Simulation summary

Within r²SCAN, As$_4$K$_2$SiZn$_3$ in C222, orthorhombic is found to have an ε$_∞$ (r2SCAN) of 8.29.
ReTaW$_2$ in Pnma, orthorhombic was studied in GGA-PBE, where its mean atomic volume equals 16.3 Å³ per atom.
CuLiO$_4$Sb in P2/m, monoclinic was studied in r²SCAN (remark: the magnetic order is undecided), where its net magnetic moment μ equals 0.14 μB per atom.
AgLiS in F$\bar{4}$3m, cubic (temperature: 300, carriers: holes, doping: 19) was studied in r²SCAN, where its AMSET-calculated p-type mobility at 300 K along the axis with the second-highest mobility equals 17 cm² V⁻¹ s⁻¹, its ratio of POP to total scattering rate for holes in the pristine crystal at T = 300 K equals 86 %, its AMSET carrier mobility at a p-type doping level of 10¹⁹ cm⁻³ and T = 300 K equals 23 cm² V⁻¹ s⁻¹, its hole conductivity σ$_p$ from AMSET (10¹⁹ holes/cm³, 300 K) equals 37 S/cm, its peak p-type ZT at 300 K with an assumed lattice thermal conductivity equals 0.41 and its deformation potential E$_{def}$ of the valence band equals 1.8 eV.
Within r²SCAN, Cl$_6$RbV in F$\bar{4}$3m, cubic is found to have a calculated density of 2.42 g cm⁻³, a decomposition energy (negative if stable) of 27 meV atom⁻¹ and an atomisation energy per atom of 3.13 eV atom⁻¹.
Within LDA, A15 IrMo$_3$ is found to have a mean atomic volume of 14.8 Å³ per atom.
Mg2CuCsSe3 in P42/mmc was studied in HSE, where its theoretical bandgap energy equals 1.75 eV.
Within r²SCAN, magnesium germanium nitride (MgGeN$_2$) in P3m1, trigonal (8 GPa) is found to have a theoretical E$_g$^dir of 0.889 eV. Measurements on MgGeN2 (Pna21) find a band gap of 4.28 eV (film, optical transmittance).
HgSn$_5$ in P6/mmm, hexagonal was studied in r²SCAN, where its theoretical bandgap energy equals 0.00 eV.
Within r2SCAN+rVV10, gallium(II) selenide (GaSe) in P2/m, monoclinic is found to have a calculated density of 4.82 g cm⁻³, a decomposition energy (negative if stable) of 84 meV atom⁻¹ and an atomisation energy per atom of 3.46 eV atom⁻¹. Measurements on GaSe (hexagonal, P63/mmc) find a density of 5.03 g/cm³.
GeSi$_5$ in C2/m, monoclinic (uniaxial strain ∥ [001]: -1.5%) was studied in Tersoff (force field), where its strain energy per atom equals 2.408 meV atom⁻¹ and its uniaxial stress (tension positive) equals -2.515 GPa.
Within r2SCAN+rVV10, Li3BiS3 in Pmn21 is found to have a splitting between the top two valence bands at the VBM of 0.11 eV, a minimum interband spacing to the next-higher band over near-edge electron states of 0.00 eV, a closest approach in energy of the top valence band to the next lower band around the VBM of 0.00 eV and a mean in-plane effective mass of electrons m$_e$* of 0.21 m_0.
Within r2SCAN+U, manganese metagermanate (MnGeO$_3$) in Fddd, orthorhombic is found to have a maximum atomic magnetic moment μ$_{max}$ of 4.15 Bohr magnetons, a net magnetization of 0.00 T and an energy by which FM order is favored over the best competing order of -64.4 meV per magnetic atom. In the lab, MnGeO3 (orthorhombic, Pbca) shows an ordered moment of 4.27 μB (for Mn, 1.1 K, Mn II site).
BF$_5$Pd in P$\bar{1}$, triclinic was studied in r²SCAN, where its calculated density equals 4.09 g cm⁻³, its decomposition energy (negative if stable) equals -11 meV atom⁻¹ and its atomisation energy per atom equals 4.43 eV atom⁻¹.
Al$_2$AsP in P$\bar{4}$m2, tetragonal was studied in GFN1-xTB (tight binding), where its mean atomic volume equals 21.4 Å³ per atom.
Within r2SCAN, for the best-conducting or the mean polarisation, Ga$_5$Pd in I4/mcm, tetragonal is found to have a lowest plasmon resonance energy (max-conductivity or avg. polarization) of 14.91 eV.
Within GGA-PBEsol, CMo$_2$N$_2$Ta in P$\bar{6}$m2, hexagonal is found to have a Voigt-Reuss-Hill Poisson ratio ν$_{VRH}$ of 0.229, a longitudinal sound velocity v$_l$ (polycrystalline) of 7.912 km s⁻¹, a speed of sound (shear waves, polycrystal) of 4.689 km s⁻¹ and a θ$_D$^el of 712.5 K.
Within r²SCAN, B2 cobalt monoaluminide in Pm$\bar{3}$m, cubic is found to have an intrinsic resistivity at 300 K of 3.5 μΩ·cm. As measured, CoAl (Pm-3m) has a resistivity of 16.6 μΩ cm.
KPZn in P6$_3$/mmc, hexagonal was studied in PBEsol+D3, where its E$_f$ equals -0.46 eV atom⁻¹.
Rb2PuCl6 in P63mc was studied in r2SCAN+rVV10, where its E$_f$ equals -2.29 eV atom⁻¹.
Within an independent-particle absorption spectrum (r2SCAN+rVV10, shifted to HSE06's gap), RbNbS3 in Cmc21 (gap: HSE06, wavelength: 780, thickness: 500) is found to have a theoretical absorption onset relative to the band gap of 0.89 eV, a variation of the optical absorption onset with polarisation of 0.57 eV, an absorption coefficient at 780 nm of 0.82 per μm, a photovoltaic efficiency limit for an absorber thickness of 500 nm of 13.9 %, a real refractive index (780 nm) of 3.04 and a birefringence value (Δn) at λ = 780 nm of 1.074.
Within r2SCAN+rVV10, L21 AlPd$_2$Zr is found to have a calculated density of 8.37 g cm⁻³, a decomposition energy (negative if stable) of 22 meV atom⁻¹, an atomisation energy per atom of 5.48 eV atom⁻¹ and an electronic density of states at the Fermi level N(E$_F$) of 0.64 per eV per atom.
AlF$_6$InRb$_2$ in Cm, monoclinic was studied in r2SCAN+rVV10, where its theoretical bandgap energy equals 4.18 eV.
Co$_2$IO$_6$ in R3, rhombohedral was studied in r²SCAN, where its maximum atomic magnetic moment μ$_{max}$ equals 2.54 Bohr magnetons, its net magnetization equals 0.00 T and its energy by which FM order is favored over the best competing order equals -2 meV per magnetic atom.